Calculated properties

At the GGA-PBE level, Ba4Se3O (Pm-3m) shows a V/N of 33.9 Å3/atom.
According to HSE06@PBE, Sr2AlTaO6 (P4/mmm) (under 8 GPa) has a calculated direct band gap of 3.476 eV.
According to PBE+D3(BJ), ordered Hf0.5Zr0.5S2 (P-3m1) (+4.5% biaxial strain parallel to (0001)) has a softest optical mode frequency at q = 0 (negative if unstable) of 27.05 cm⁻¹.
According to GGA-PBEsol, Ba2Y5Mg6 (I4/mmm) has a ρ_calc of 3.66 g/cm³ and a DOS at E_F of 1.24 per eV per atom.
At the r²SCAN level, Li5Ge2 (R-3m) shows a calculated energy gap of 0.00 eV.
According to r²SCAN, Th4Ni4Si7 (Cmcm) has a ρ_calc of 8.48 g/cm³, a decomposition energy ΔE_d (compound minus competing phases) of 28 meV per atom, an energy of cohesion of 5.85 eV per atom and a DOS at E_F of 0.47 per eV per atom.
According to GGA-PBEsol, Ga2AlPSb2 (I-4m2) has a c13 of 43.96 GPa, a c33 of 95.15 GPa, a c44 of 41.60 GPa, a ν_H of 0.261, an empirically estimated Vickers hardness of 5.160 GPa and an aggregate compressional wave velocity V_P of 4.728 km s⁻¹.
According to HSE, AgI (P63/mmc) has a calculated lowest direct bandgap of 2.16 eV. When AgI (wurtzite, P63mc) is measured, the band gap is 2.8 eV (300 K).
According to PBEsol+DMFT at 600 K with a fixed double counting, paramagnetic, FeRuO4 (I4_1md) (double counting: fixed, kelvin: 600) has an E_g (DMFT, paramagnetic) of 0.0 eV, a largest long-lived local moment along one axis in paramagnetic DMFT of 3.6 μ_B and a max. local √⟨m_z²⟩ (DMFT) of 3.73 μ_B.
According to GGA-PBEsol, YCuPb (P6_3mc) has an ω_log of 12.3 meV and a λ × mean-squared phonon energy of 17 meV².
According to r²SCAN, Ca2In5Si (P4/mmm) has a net magnetic moment μ of 0.00 Bohr magnetons per atom.
At the PBE0 level, BaPb2F6 (Immm) shows an enthalpy of formation of -2.96 eV per atom.
According to GGA-PBE, Ta2WIr (P4/mmm) has a V/N of 16.7 Å3/atom.
At the GGA-PBE level, zinc-blende Sn0.5Ge0.5 (+0.8% biaxial strain parallel to (001)) shows a V/N of 30.2 Å3/atom.
At the r²SCAN level, TlInSn2S4 (C2/m) shows a clamped-ion dielectric permittivity ε(∞) of 10.21.
At the r2SCAN+rVV10 level, V4Se9Br4 (P4/nmm) shows a V/N of 27.0 Å3/atom.
According to r²SCAN, K2CoH5 (Cmcm) (nonmagnetic calculation) has a ρ_calc of 1.88 g/cm³ and an energy of cohesion of 2.33 eV per atom.
According to PET-MAD-S 1.6 (machine-learned potential), Nb4CN2 (I4/mmm) has a c44 of 83.26 GPa, a ν_H of 0.311, an aggregate compressional wave velocity V_P of 6.806 km s⁻¹, a v_t (polycrystal) of 3.562 km s⁻¹ and a Debye characteristic temperature from elastic data of 514.3 K.
According to TASK, ThNF (R-3m) has a calculated energy gap of 3.15 eV. Experiment gives ThNF (R-3m) a band gap of 3.0 eV (approximate experimental value).
At the revPBE level, WN (P6_3mc) (remark: doubtful: it includes the strain energy of another functional's geometry) shows an enthalpy of formation of -0.02 eV per atom. As measured, WN (δ, WC-type, P-6m2) has a formation enthalpy of -24.5 kJ/mol (298 K).
At the GGA-PBEsol level, Al3Sb2As (I-4m2) shows an electron effective mass of 0.13 m_e.
At the MS2 level, cubic BAs (F-43m) (-1.6% biaxial strain parallel to (111)) shows an orientationally averaged effective hole mass (harmonic average) of 0.263 m_e, a strain energy E_s of 9.327 meV per atom and an average in-plane stress (tensile positive) of -6.735 GPa.
According to r²SCAN, NaAlSi3O8 (Pc) has a V/N of 13.2 Å3/atom. In the lab, NaAlSi3O8 (P-1) shows a volume of 12.77 Å³/atom (diffraction).
According to r²SCAN, RbCON4H (P-1) has a ρ_calc of 2.53 g/cm³ and an energy of cohesion of 4.49 eV per atom.
At the GGA-PBE level, the (010) facet of orthorhombic NiGe (7.0 Å thick film) shows a vacuum work function of 4.53 eV.
At the r²SCAN level, Ru2CuAu (Pmm2) shows an enthalpy of formation of 0.32 eV per atom.
According to GGA-PBEsol, NbVMo (I4mm) has a softest optical mode frequency at q = 0 (negative if unstable) of 196.4 cm⁻¹.
According to r²SCAN, Lu2BiThO4 (P4/mmm) has a ρ_calc of 10.11 g/cm³, a decomposition energy ΔE_d (compound minus competing phases) of 35 meV per atom, an energy of cohesion of 6.86 eV per atom and a DOS at E_F of 0.07 per eV per atom.
At the HSE level, BaMg2Si2O7 (C2/c) shows a V/N of 13.3 Å3/atom. Measurements on BaMg2Si2O7 (C2/c) find a volume of 13.19 Å³/atom (diffraction).
At the GGA-PBE level, Na2FeO4 (Cmcm) shows a calculated lowest direct bandgap of 0.97 eV.
According to GGA-PBE, ThIr3Al2 (P6/mmm) has a V/N of 17.5 Å3/atom.
At the HSE level, Ba2MgF6 (Fm-3m) shows a calculated energy gap of 8.72 eV.